DFT results

r2SCAN+rVV10 run on LaScCo4Ni2C2 (space group I4/mmm) finished: atomic volume = 11.8 A^3/atom
HSE06 run on germanium(IV) sulfide (space group I4̄2d) finished: ΔHf = -0.38 eV per atom [measured: GeS2 (phase not stated): formation enthalpy -125.4 kJ/mol (298 K)]
PBEsol+DMFT run on CsVTe3 (space group C2221), on the lattice of CsVSe3 finished: highest long-lived on-site d-electron moment in the paramagnetic (PM) phase = 0.267 μB, max. instantaneous d moment = 1.937 μB, mass enhancement factor = 1.253
r2SCAN run on GaSr₆Si₂ (space group Immm) finished: first-neighbor distance r(Si–Si) = 2.41 Å, Sr–Si nearest-neighbor distance = 3.19 Å, Sr–Ga nearest-neighbor distance = 3.43 Å
r2SCAN run on AlAg₂Sc₂ (space group Cmmm) finished: principal EFG component Vzz at the Sc site = -0.68 ×10²¹ V/m², EFG asymmetry parameter η at the Sc site = 0.94, Sc quadrupolar coupling magnitude = 3.63 MHz, highest zero-field quadrupole resonance frequency of the Sc nuclei = 0.705 MHz, principal EFG component Vzz at the Ag site = 10.6 ×10²¹ V/m², EFG asymmetry parameter η at the Ag site = 0.37
r2SCAN with HSE06 band edges run on Ag₂SrBaTe₂F₂ (space group P4mm), I-on-Te substitution (I_Te), site 1a at 0 0 0.81 (remark: further charges may be stable) finished: ε(+/−) − Ev = 2.01 eV, Ec − ε(+/−) = 0.27 eV
HSE06 run on AgCuCdSiTe4 (space group I-4), Cu vacancy finished: ε(0/−) − Ev = 0.04 eV, Ec − ε(0/−) = 1.13 eV
r2SCAN run on Ba₇AgB₆O₁₈ (space group P1̄) finished: electron density-of-states effective mass = 5.5 m_e, effective density of states for electrons at T = 300 K = 3.3e+20 per cm³, separation between the lowest conduction band and the next one of the same spin = 0.52 eV, energy separation to the opposite-spin conduction band minimum = 0.52 eV, mh* = 4.7 m_e, hole density-of-states effective mass = 5.6 m_e
r2SCAN+rVV10 run on Ni₃S₂(011̄2) (R32) on top of Pd₇Se₂(001) (P2₁/c) finished: shortest nearest-neighbor distance across the interface = 2.28 Å
phonons alone in r2SCAN, at 300 K run on Ti₂CH₂ (space group P3̄m1) finished: electronic mean free path ℓ at T = 300 K from r²SCAN, with any spin–orbit coupling correction included = 17.2 nm, phonon-limited electrical resistivity at 300 K (r2SCAN, including any spin-orbit correction) = 12.95 uOhm cm
r2SCAN run on V₂LiB₆ (space group P6/mmm) finished: real relative permittivity (n² − k²) at 633 nm = -7.9, imaginary part of the dielectric constant at a wavelength of 633 nm = 26
ωB97X run on In₂BP₃ (space group Imm2) (remark: doubtful: the run may have ended in a false, metastable or unconverged electronic or spin state) finished: calculated lowest direct band-gap energy E_dir = 5.962 eV
r2SCAN run on Sc2(SO4)3 (space group R-3c) (remark: has imaginary modes; without LO-TO splitting) finished: highest Γ-point phonon frequency = 1283 cm^-1
r2SCAN run on rocksalt niobium(IV) carbide finished: atomic volume = 11.3 A^3/atom [measured: volume 11.16 Å³/atom (diffraction)]
r2SCAN+rVV10 run on Cu₂TiO₆Se (space group P1̄) finished: ΔHf = -1.49 eV per atom
HSE06+BSE run on CaSF₆ (space group C2) finished: lowest direct exciton binding energy = 2.358 eV, lowest optically allowed excitonic transition energy = 4.416 eV, refractive index at 589 nm including excitonic effects = 1.600
r2SCAN run on GaNaAs (space group C2/m) finished: formation energy relative to the convex hull = 0.0 meV per atom, cohesive energy Ec = 2.77 eV per atom, mass density = 4.01 g/cm3
revPBE+D3 run on A15 V3Sn (space group Pm-3n) finished: ΔHf = -0.10 eV per atom [measured: formation enthalpy -0.173 eV/atom (cubic, 298 K)]
r2SCAN run on VTiLaO₆ (space group P3) finished: atomic volume = 12.8 A^3/atom
r2SCAN+rVV10 run on ZrSc₃Sb₄ (space group Cmmm) finished: bulk elastic modulus = 79 GPa
EAM (force field) run on Ti3MoCu4 (space group R-3m) finished: atomic volume = 14.6 A^3/atom
r2SCAN run on Mg2Ir2Si (space group C2/c) finished: volume-normalised absorption cross-section of a small spherical particle in water over 400–700 nm = 16 μm²/μm³, volume-normalised absorption cross-section of a small spherical particle in water over 700–1350 nm = 6.5 μm²/μm³
HSE06 run on La₄₀O₆₀ glass, B interstitial defect (Bᵢ), mean over sites (remark: this method failed its lab check; a learned potential made the glass; the carrier often lies away from the defect) finished: ε(3+/2+) − Ev = 3.85 eV, Ec − ε(3+/2+) = 0.91 eV, ε(2+/+) − Ev = 3.95 eV, Ec − ε(2+/+) = 0.81 eV
r2SCAN run on Co3Ni2Pd (space group C2/m) finished: atomic volume = 11.4 A^3/atom
HSE06 run on VNbBa₂O₆ (space group I4/mmm) finished: ΔHf = -3.00 eV per atom
PBEsol run on Rh₂RuZr₃ (space group P3̄m1), (101̄0) surface, 15.9 Å film finished: calculated electronic band gap = 0.00 eV
r2SCAN run on Sr2Mn2CuAs2O2 (space group I-4m2) finished: principal EFG component Vzz at the Sr site = -0.21 ×10²¹ V/m², EFG asymmetry parameter η at the Sr site = 0.55, Sr quadrupolar coupling magnitude = 1.58 MHz, highest zero-field quadrupole resonance frequency of the Sr nuclei = 0.256 MHz, principal EFG component Vzz at the Cu site = 1.04 ×10²¹ V/m², EFG asymmetry parameter η at the Cu site = 0.00
r2SCAN run on CoNdGe₂ (space group Cmcm) finished: ΔHf = -0.64 eV per atom
r2SCAN run on Ir₂MgSr₂ (space group Immm) finished: real relative permittivity (n² − k²) at 633 nm = 1.3, imaginary part of the dielectric constant at a wavelength of 633 nm = 13
PBEsol run on AgBi3S5 (space group C2/m), +1.5% biaxial strain in the (100) plane finished: E(ε) − E(0) = 2.105 meV per atom, average in-plane stress (tensile positive) = 0.955 GPa
r2SCAN+rVV10 run on WN(0001) (P6̄m2) on top of SrV₂O₆(001) (Pnma) finished: shortest nearest-neighbor distance across the interface = 1.83 Å, interface dipole potential step ΔV = 0.80 eV
r2SCAN+U run on Ni₂BiTbO₆ (space group R3) finished: effective mass of holes in the a–b plane = 6.8 m_e, hole eff. mass (c direction) = 4.9 m_e